Calculated properties

At the PBEsol level, Fe2BaP2 (I4/mmm, #139) shows a bulk elastic modulus of 100 GPa.

According to PET-MAD-S 1.6 (machine-learned potential), In4P3As (P-4m2) has a directionally averaged lattice thermal conductivity κ_L at room temperature of 36.21 W/(m·K), a lattice thermal conductivity perpendicular to the c axis at room temperature of 38.42 W/(m·K), a κ_ph ∥ c at room temperature of 31.78 W/(m·K) and an average κ_L at room temperature (isotopically pure) of 36.32 W/(m·K).

At the r2SCAN level, ZrMoNb2N4 (P-6m2) shows an elastic modulus C33 of 603.6 GPa, an elastic modulus C44 of 139.0 GPa, an isotropic Poisson ratio (VRH) of 0.273, an isotropic aggregate V_P of 8.087 km s⁻¹, a polycrystalline transverse sound velocity of 4.518 km s⁻¹ and a Debye temperature Θ_D from the average sound velocity of 677.6 K.

At the PBE+D3(BJ) level, white tin (Sn) ((001) in-plane biaxial strain of +1.6%) shows a near-Fermi-level density of states (DOS, window half-width ≈ 0.2 eV) of 0.483 states/eV per atom, an average electron speed at the Fermi level of 12.89 10⁵ m/s, a Drude plasma energy ħω_p averaged over directions of 9.082 eV, a basal-plane Drude plasma energy ħω_p of 9.357 eV, an ω_p ∥ c of 8.506 eV and a direction-averaged ρλ of 8.281 10⁻¹⁶ Ω m².

According to r2SCAN, PdAsP (P213, #198) has a total magnetic moment per atom of 0.00 μ_B/atom.

According to rev-vdW-DF2, L12 LuPd3 has an elastic modulus C44 of 84.78 GPa, an isotropic Poisson ratio (VRH) of 0.310, an isotropic aggregate V_P of 4.414 km s⁻¹, a polycrystalline transverse sound velocity of 2.318 km s⁻¹ and a Debye temperature Θ_D from the average sound velocity of 302.2 K.

According to GW (G0W0 from PBE), GaBAs2 (P-4m2, #115) has a theoretical VBM–CBM gap of 0.94 eV.

At the PET-OMat-S (machine-learned potential) level, VHf3N4 (Pm-3m, #221) (remark: not the ground state) shows a lowest optical-branch frequency at the BZ center (negative for an imaginary mode) of 113.6 cm⁻¹.

According to r2SCAN, GaCuPt2 (I4/mmm, #139) has a mass density of 15.60 g/cc, a ΔE vs. competing phases of -40 meV/atom, a cohesive energy of 5.04 eV atom⁻¹ and a DOS at E_F of 0.24 per eV per atom.

According to r2SCAN, Au3SrGe (P4/nmm, #129) has a mass density of 11.27 g/cc, a ΔE vs. competing phases of -21 meV/atom, a cohesive energy of 3.74 eV atom⁻¹ and a DOS at E_F of 0.43 per eV per atom.

According to r2SCAN, Pt3Hg2O8 (C2/m, #12) has a theoretical VBM–CBM gap of 1.00 eV.

According to GW (G0W0 from PBE), 2H-SnS2 (P-3m1) (-2.25% uniaxial strain along [1-100]) has a theoretical minimum vertical band gap of 2.557 eV. In the lab, unstrained SnS2 (CdI2 type (C6), P-3m1) shows a smallest direct gap of 2.88 eV (direct transition, optical absorption).

According to PBEsol, Co2RhTa (P4/mmm, #123) has a near-Fermi-level density of states (DOS, window half-width ≈ 0.2 eV) of 0.838 states/eV per atom and an average electron speed at the Fermi level of 3.082 10⁵ m/s.

According to LDA, Bi2SrO6 (P-31m, #162) (at the lattice parameters of SrSb2O6) has a theoretical minimum vertical band gap of 2.099 eV.

At the r2SCAN+U level, Mg2Co3O5 (P-1) shows an average volume per atom of 9.6 Å³ per atom.

According to PBE, CrHfSi (Pnma, #62) has a shear modulus of 96 GPa and a modulus of elasticity in tension of 243 GPa.

According to r2SCAN+U+rVV10, MoNbCl6 (P1, #1) has a mass density of 3.55 g/cc and a ΔE vs. competing phases of 70 meV/atom.

At the r2SCAN level, NbZn2 (Fd-3m) shows a theoretical VBM–CBM gap of 0.00 eV.

According to r2SCAN, Sr4Fe4O11 (P4/mmm) (remark: the magnetic order is undecided) has a maximum on-site magnetic moment of 3.47 Bohr magnetons, a spontaneous magnetization of 0.00 T, an absolute spin polarisation at the Fermi level of 0.0 % and an energy advantage of parallel spin alignment over the best alternative arrangement of -1 meV per magnetic atom. In experiments on Sr4Fe4O11 (Cmmm), the ordered moment is 3.55 μB (for Fe, the largest, as the other Fe site stays paramagnetic).

At the r2SCAN, of the electrons alone level, LiAu2PS4 (I222) shows a n_max − n_min of 0.527 and a refr. index of 2.586.

At the PBEsol level, NaPd3Si2 (Imma) shows an average volume per atom of 16.2 Å³ per atom.

According to EAM (force field), W2Ti (I4/mmm, #139) has an elastic modulus C44 of 133.6 GPa, an isotropic Poisson ratio (VRH) of 0.281, an isotropic aggregate V_P of 5.145 km s⁻¹, a polycrystalline transverse sound velocity of 2.842 km s⁻¹ and a Debye temperature Θ_D from the average sound velocity of 371.4 K.

According to MS2, rock-salt NaH has an effective mass of electrons of 0.48 m_e.

According to PET-OMAD-S (machine-learned potential), Cr3Si-type PtTi3 has a G_H of 74.33 GPa, a Hill-averaged Young's modulus of 191.6 GPa, an elastic modulus C11 of 247.3 GPa, an elastic modulus C12 of 103.1 GPa, an elastic modulus C44 of 75.86 GPa and an isotropic Poisson ratio (VRH) of 0.289.

At the PBE level, FeSeS (Pmn21, #31) shows an average volume per atom of 15.1 Å³ per atom.

According to r2SCAN, RhGdH3 (Pm-3m, #221) has a theoretical VBM–CBM gap of 0.00 eV.

At the r2SCAN level, CuGaO2 doped to 10^17.7 cm⁻³ with magnesium and prepared at a growth temperature of 625 °C, a copper share of 1 and an anion share of 1 shows a log₁₀ of the free-hole density n_h in cm⁻³ of 18.94, an acceptor binding energy of 0.452 eV, a log10(compensating charge concentration [cm^-3]) of 12.69 and a thermodynamic supersaturation of -0.875 eV.

At the PBE level, NiZrHf (P4/mbm, #127) shows a formation energy of -0.34 eV atom⁻¹.

According to revPBE, δ-NbH2 has a near-Fermi-level density of states (DOS, window half-width ≈ 0.2 eV) of 0.330 states/eV per atom and an average electron speed at the Fermi level of 5.337 10⁵ m/s.

According to r2SCAN+rVV10, PdSeS (Pc, #7) has a total magnetic moment per atom of 0.00 μ_B/atom.

At the PBEsol level, Bi3NiZr5 (P63/mcm, #193) shows a full-QHA α_V/3 at room temperature (PBEsol) of 11.5 10⁻⁶/K, a proportion of the expansion from γ > 0 modes offset by γ < 0 modes at room temperature in PBEsol of 0.0 % and a mean linear CTE mismatch vs 8 × 10⁻⁶/K (300–1000 K, PBEsol) of 3.3 10⁻⁶/K.

At the PBE level, Rb3BO3 (P63/m, #176) shows a mass density of 3.00 g/cc and a cohesive energy of 4.40 eV atom⁻¹.